Crystal; Space group; Case; Theory; Remark; Result; experiment
Cs4CeAc3S8; R-3m; -; r²SCAN+rVV10; -; "ab-plane effective electron mass 1.4 m_0; electron mass parallel to the c-axis 1.4 m_0"; -
SrCuAgGeS₃Se; P1, no. 1; -; AM05; doubtful: it includes the strain energy of another functional's geometry; ΔH_mix relative to SrAg₂GeS₃Se (P1) and SrCu₂GeS₃Se (P1) 6.605 meV atom⁻¹; -
BaScPd₂; P4/mmm, no. 123; -; r²SCAN; -; "bandwidth of hyperbolic dispersion 0.00 eV; absorptive part ε_2 of the interband dielectric function averaged from 800 to 2500 nm 24"; -
ilmenite-type silver bismuthate; -; -; r²SCAN; -; worst-axis ρ_0λ 203 ×10⁻¹⁶ Ω m²; -
calcium tungstate; I4₁/a, no. 88; La incorporated on the Ca sublattice (LaCa); HSE06; further charges may be stable; "donor level (+1/0) above E_v 4.94 eV; donor level (+1/0) below E_c 0.74 eV"; -
C49 TiSi2; Cmcm; -; r²SCAN; -; "density ρ 4.07 g/cm^3; energy relative to competing phases -16 meV atom⁻¹; atomization energy per atom 5.22 eV/atom; DOS at the Fermi level 0.24 per eV per atom"; density = 3.85 g/cm³ (C49, X-ray)
P4/nmm SnO(001) on P4/nmm WO3(001); -; -; r²SCAN+rVV10; -; "work of interfacial separation 0.578 J m-2; smallest cross-interface atomic separation 2.97 angstrom; interface dipole potential -2.27 eV"; -
magnesium aluminate spinel; -; -; optB88-vdW; -; V/N 9.6 Å³/atom; volume = 9.45 Å³/atom (diffraction)
lead metatantalate; C2/c, no. 15; -; HSE06; -; V/N 13.2 Å³/atom; -
FeAlTeO₆; P3̄1c, no. 163; for T = 600 K; r²SCAN+U; -; "κ_L 5.6 W/(m·K); monoisotopic lattice thermal conductivity 5.7 W/(m·K); lattice contribution to the thermal conductivity with 100 nm grains 4.5 W/(m·K); thermal diffusivity α (lattice only) 1.5 mm²/s; heat capacity at constant volume (C_v) 3.65 MJ/(m³ K); heat-capacity-weighted phonon–phonon linewidth in per cent of frequency 2.2"; -
Zn4Te3Se; P-43m; (100) surface, ending in half a plane of Zn over TeSe and, on the other side, ending in half a plane of Zn over 2 Te; r²SCAN+rVV10; -; "γ_avg 0.58 J m-2; tensile surface stress averaged over both faces and all in-plane directions -0.1 N/m"; -
Ba₃S₄I₂; C2/c, no. 15; H at an interstitial site (Hᵢ); DD-RSH-CAM; -; "transition level (+1/-1) above E_v 1.75 eV; transition level (+1/-1) below E_c 2.37 eV"; -